- monoclinic TmSO₅H in P2₁/c, T = 300 K: r2SCAN frequency below which phonons contribute 50% of κL in 100 nm grains 53 cm⁻¹, frequency below which phonons contribute 90% of κL in 100 nm grains 182 cm⁻¹
- trigonal GaReMoC in P-3m1: LDA D(E) averaged from about 0.2 eV below to about 0.2 eV above EF 0.876 states/eV per atom
- hexagonal AlB₂ in P6/mmm, B 1s XPS peak, reference: ZrB2, in space group 191: r2SCAN binding energy EB (EF = 0) 187.97 eV, core-level shift (CLS) 0.07 eV, initial-state shift 0.13 eV, final-state contribution to the core-level shift -0.05 eV
- rhombohedral La₂NBr₂ in R-3m, (0001) facet: r2SCAN+rVV10 γ_surf 0.12 J m⁻²
- tetragonal ReNCl₄ in I4, at p = 4 GPa: LDA calculated band gap Eg 0.61 eV
- orthorhombic InSbO₄ in Cmmm: r2SCAN+rVV10 formation energy per atom -1.76 eV/atom
- tetragonal PtYLa in P4/nmm: r2SCAN (ρλ)_max (worst transport axis) 14.7 ×10⁻¹⁶ Ω m²
- LiC5 in Cmmm, spin-orbit: if heavy: isotropic Eliashberg theory in r2SCAN r2SCAN-based isotropic Migdal–Eliashberg critical temperature corrected for spin-orbit interaction where applicable 1.5 K
- orthorhombic MoZr in Imma: r2SCAN (remark: metallic, and in good metals electrons carry most of the heat) Pugh ratio (K/G) 2.99, P-wave velocity VP 5.06 km s⁻¹, transverse sound velocity 2.43 km s⁻¹, average sound velocity 2.74 km s⁻¹, T_Debye 306 K, lower limit of lattice thermal conductivity 0.78 W/mK
- CuIBr5 in P-1: r2SCAN+rVV10 energy above the convex hull 70 meV per atom, atomization energy per atom 1.99 eV/atom, volumetric mass density 4.07 g/cm^3, energy of formation including the spin-orbit interaction -0.135 eV/atom
- monoclinic TiGeO₄ in P2₁/c: r2SCAN shifted to the HSE06 gap index of refraction at 589 nm along a principal axis tilted 31° from a 2.23, nb(589 nm) 2.23, index of refraction at 589 nm for light polarized 55° from the c-axis 2.40
- orthorhombic Zr₂Ca₃O₇ in Cmcm: r2SCAN+rVV10 magnetization M 0.00 μ_B/atom
- rhombohedral LiAsF₆ in R-3, fluorine self-interstitial (Fᵢ): DD-RSH-CAM (0/+1) CTL above the VBM 2.77 eV, (0/+1) CTL below the CBM 10.78 eV, (−1/0) CTL above the VBM 9.07 eV, (−1/0) CTL below the CBM 4.48 eV
- GaV4S8 in F-43m: r2SCAN+D4 calculated band gap Eg 0.00 eV; vs experiment: band gap = 0.26 eV (cubic lacunar spinel, single crystal, 300 K, infrared reflectivity)
- hexagonal Zn₃AuPtNiZr₃ in P-6: r2SCAN absorptive part of the interband relative permittivity at 0.5 eV 83, absorptive part of the interband relative permittivity at 0.75 eV 29, absorptive part of the interband relative permittivity at 1 eV 25, absorptive part of the interband relative permittivity at 1.25 eV 20, absorptive part of the interband relative permittivity at 1.5 eV 24, absorptive part of the interband relative permittivity at 2 eV 30
- Gd2W2O9 in P21/c: r2SCAN second-order elastic constant C11 255 GPa, second-order elastic constant C12 99.1 GPa, second-order elastic constant C13 92.6 GPa, second-order elastic constant C22 213 GPa, second-order elastic constant C23 65.2 GPa, second-order elastic constant C33 221 GPa
- Sr3InRhO6 in R-3c, F on O's site: HSE06 (remark: further charges may be stable) (0/+1) CTL above the VBM 2.20 eV, (0/+1) CTL below the CBM 1.12 eV, (−1/0) CTL above the VBM 2.95 eV, (−1/0) CTL below the CBM 0.36 eV
- monoclinic PtCuBi₂O₆ in P2₁/c: r2SCAN magnetization M 0.00 μ_B/atom
- monoclinic Al₃GaN₄ in Pm, missing gallium atom (V_{Ga}), at the allowed chemical potentials that minimize its formation energy: r2SCAN with HSE06 band edges (remark: further charges may be stable) defect formation energy ΔHD,q (q = +3, EF = EV) 4.67 eV, defect formation energy ΔHD,q (q = +2, EF = EV) 6.04 eV, defect formation energy ΔHD,q (q = 0, EF = EV) 7.10 eV, defect formation energy ΔHD,q (q = -1, EF = EV) 9.18 eV, defect formation energy ΔHD,q (q = -2, EF = EV) 11.63 eV, defect formation energy ΔHD,q (q = -3, EF = EV) 14.94 eV
- monoclinic Bi₄HgZnRb₄Cs₄ in C2/m, at p = 1 GPa: HSE06 longest Cs bond length in the first coordination shell 4.472 Å, relative change in volume ΔV/V0 -8.199 %
- tetragonal ZnCdF₄ in I4₁/a: r2SCAN volumetric mass density 5.68 g/cm^3, energy relative to competing phases 23 meV per atom, atomization energy per atom 3.50 eV/atom
- Ti2VB6 in P6/mmm: r2SCAN formation energy per atom -0.99 eV/atom
- triclinic C₁₆H₁₂CoN₈ in P-1: r2SCAN+rVV10 mean atoms-in-molecules (AIM) charge on Co 1.40 e, mean atoms-in-molecules (AIM) charge on C 0.47 e, mean atoms-in-molecules (AIM) charge on N -1.39 e, mean atoms-in-molecules (AIM) charge on H 0.18 e
- hexagonal Al₃Ga₂Ba₃ in P6₃/mmc: r2SCAN bulk modulus K 39 GPa
- triclinic Sb₈Se₃S₉ in P-1, selenium-site fluorine (F_{Se}), 2i site at (0.27, 0.3, 0.29), under the growth conditions most favorable for the defect: r2SCAN+rVV10 with HSE06 band edges defect formation energy with EF halfway between the VBM and CBM 0.35 eV
- rhombohedral NiPtHf₂Ge₂ in R3m, at the lattice parameters of Ti₂PtNiGe₂: SCAN+rVV10 calculated band gap Eg 1.02 eV
- LiLuS2 in R-3m: r2SCAN+D4 low-frequency dielectric constant 16.9
- tetragonal HgPb₄O₅ in I4/m: PBEsol median optical transition energy 3.254 eV
- Bi2O2Se in I4/mmm, +1.5% uniaxial strain along [100], other dimensions held: LDA strain-induced change in total energy 2.126 meV per atom, uniaxial stress (tension positive) 2.452 GPa
- orthorhombic BiNi in Cmcm, isolated Ru solute atom: r2SCAN (remark: it replaces Ni) dissolution enthalpy under solute-saturated conditions 0.52 eV, ΔV 2.7 Å³ per solute atom
- Cs2HfF6 in P-3m1, (01-11) surface, ending in 2 F over F, from the bulk band edges: r2SCAN surface ionisation energy 9.10 eV
- cubic Pd₇Y in Fm-3m: r2SCAN ε′(633 nm) -5.8, optical dielectric constant (imaginary part, 633 nm) 13